Computed values

compound & space group & case & method & remark & result & experimental value \\
\hline
BaPt2Ni & R-3m, #166 & - & DFT (r2SCAN) & - & theoretical bandgap energy 0.0 eV & - \\
NaIrPbH6 & F-43m & - & hybrid DFT (HSE06) & - & theoretical bandgap energy 2.9 eV & - \\
zirconium digermanide & Fddd, #70 & - & DFT (r2SCAN) & - & volume 18 Å³/atom & ZrGe2 (Cmcm): volume = 17.78 Å³/atom (diffraction) \\
VNbO4 & Pmma, #51 & substitutional Co impurity at the vanadium site (Co_V), 1 in 4 & DFT (r2SCAN) & - & cell parameter a 3.911 angstrom; b lattice parameter 6.172 angstrom; unit-cell parameter c 8.838 angstrom; mean distance between the dopant and its 5 nearest neighbours 1.977 angstrom; ΔV_atom/V_atom -0.620 % & - \\
Ta2RuPt & Cmmm, #65 & - & DFT (r2SCAN) & - & density of states within about 0.4 eV of the Fermi energy 0.545 states/eV per atom & - \\
Bi2Si2O7 & C2/m & N on O's site, site 8j at 0.25 0.15 0.25, in the growth that favours it most & r2SCAN with HSE06 band edges & further charges may be stable & E_f(q = 0, EF = E_VBM) 3.07 eV; E_f(q = -1, EF = E_VBM) 4.06 eV & - \\
CrCmS3 & Pnma, #62 & - & DFT (r2SCAN) & - & M_tot 0.00 μB per formula unit & - \\
BaCaAuZn & Amm2 & - & DFT (r2SCAN) & - & DOS at EF 0.67 per eV per atom & - \\
LiBaTl4 & Cmcm, #63 & - & DFT (r2SCAN) & - & Ba 5d contribution to N(EF) in states per eV per Ba atom 0.55; Tl 6s contribution to N(EF) in states per eV per Tl atom 0.062; Tl 6p contribution to N(EF) in states per eV per Tl atom 0.44 & - \\
Na2SiTe4 & P21/c, #14 & - & HSEsol & - & theoretical Eg (direct) 1.67 eV; density ρ 4.34 g/cc; decomposition energy (negative if stable) 35 meV per atom & - \\
pyroxene-type BiGaO3 & - & -2.4% uniaxial strain along [001] & r2SCAN+D4 & - & frequency of the lowest Γ-point optical mode (negative values denote imaginary frequencies) 35.09 cm-1; orientationally averaged electronic relative permittivity εr,∞ 4.838; directionally averaged long-wavelength refractive index 2.200 & - \\
Nb3Cr3N & Fd-3m, #227 & isolated As solute atom & DFT (r2SCAN) & it replaces Cr & ΔH_sol at saturation 0.35 eV; solute misfit volume 0.6 Å³ per solute atom & - \\
Nb2MoO6 & P2/c, #13 & - & r2SCAN+U and PBEsol+U & - & highest infrared-active longitudinal optical mode frequency 733 cm-1 & - \\
ZrCr2 & Cmcm & - & DFT (r2SCAN) & - & root-mean-square displacement of zirconium atoms along a at 298 K 0.080 angstrom; rms displacement of Zr along the b axis at 298 K 0.080 angstrom; u_rms of Zr along c at 298 K 0.079 angstrom; root-mean-square displacement of chromium atoms along a at 298 K 0.075 angstrom; rms displacement of Cr along the b axis at 298 K 0.083 angstrom; u_rms of Cr along c at 298 K 0.079 angstrom & - \\
Rb2SrV4O12 & P4/nbm, #125 & - & hybrid DFT (HSE06) & - & theoretical bandgap energy 4.4 eV & - \\
lead manganite & P2/c, #13 & - & r2SCAN+U+rVV10 & - & average Bader charge of Pb 1.39 e; average Bader charge of Mn 1.94 e; average Bader charge of O -1.11 e & - \\
MgCrRh6 & P4/mmm, #123 & - & DFT (r2SCAN) & - & TMF 602 K & - \\
hafnium fluoride & P21/c, #14 & - & DFT (r2SCAN) & - & electron effective mass mn* (density of states) 2.8 m0; effective density of states in the conduction band at room temperature 1.2e+20 cm⁻³; splitting between the lowest and second-lowest conduction bands 0.06 eV; hole eff. mass 12 m0; density-of-states mass md* for holes 27 m0; effective density of states at the valence band edge at room temperature 3.5e+21 cm⁻³ & - \\
Ba2Se3 & Cmc21, #36 & at 300 K & r2SCAN+rVV10 & - & κL along a 0.70 W/(m K); lattice thermal conductivity along [010] 0.58 W/(m K); κL,c 0.77 W/(m K) & - \\
cubic GaAs(110) covered by orthorhombic MoO3(100) & - & - & r2SCAN+rVV10 & - & work of interfacial separation 0.41 J/m^2; shortest interatomic distance across the interface 2.01 angstrom; interface dipole 1.23 eV & - \\
H-terminated diamond(001) contacted by Mo3Os & - & - & r2SCAN with HSE06 band edges & this method failed its lab check & φBn 4.66 eV; φBp 0.64 eV & - \\
Ba3Al2Si4 & C2/m, #12 & - & DFT (r2SCAN) & - & heat of formation -0.4 eV atom⁻¹ & - \\
Mg2Ag9Al4 & P-3m1, #164 & - & DFT (r2SCAN) & - & ħω_p (intraband, unscreened) 7.46 eV; lowest unscreened intraband plasma energy over electric-field directions 7.22 eV; energy of the lowest plasmon mode 10.42 eV; −ε1/ε2 at 633 nm 0.36; absorptance averaged over the solar spectrum in the opaque limit 27 %; light transmittance τv of a 10 nm layer 22 % & - \\
CsKAs2P & Fmmm & - & r2SCAN+rVV10 & - & volume 34 Å³/atom & - \\
CuHgInTe3 & Cm, #8 & neutral Cu-site vacancy (V_Cu) & r2SCAN+rVV10 & - & vacancy-induced change in total magnetic moment 0.00 Bohr magnetons & - \\
SrAg4In4 & I4/m, #87 & - & DFT (r2SCAN) & - & real part of the dielectric function at 633 nm -15; Im(ε) at 633 nm 28 & - \\
HP2-SiS2 & P21/c & - & DD-r2SCANH & - & theoretical largest spacing between adjacent energy levels near the Fermi level 4.293 eV; theoretical gap between the highest occupied and lowest unoccupied levels 4.293 eV & - \\
Sr2FeTaO6 & P21/c, #14 & at 600 K & r2SCAN+U & - & frequency below which phonons contribute 50% of κL 104 cm-1; frequency below which phonons contribute 90% of κL 378 cm-1 & - \\
zinc-blende ZnO & - & - & B1WC & - & theoretical bandgap energy 2.1 eV & band gap = 3.27 eV (zinc blende) \\
Sr2ZnSbP & P21/m, #11 & substitutional Al impurity at the Zn site (Al_Zn), in the growth that favours it most & r2SCAN+rVV10 with HSE06 band edges & - & E_f(q = +1, EF = E_VBM) 0.36 eV; E_f(q = 0, EF = E_VBM) 1.06 eV & - \\
cubic Laves phase ZrCo2 & - & - & revPBE+D3 & - & volume 13 Å³/atom & volume = 13.89 Å³/atom (diffraction) \\
(010)-oriented copper germanium sulphide surface & Imm2, #44 & 22.1 Å film & DFT (r2SCAN) & - & average nearest-neighbour interatomic distance 2.226 angstrom; film thickness measured between the outermost atomic centers 20.48 angstrom; minimum distance between any two atoms 2.186 angstrom & - \\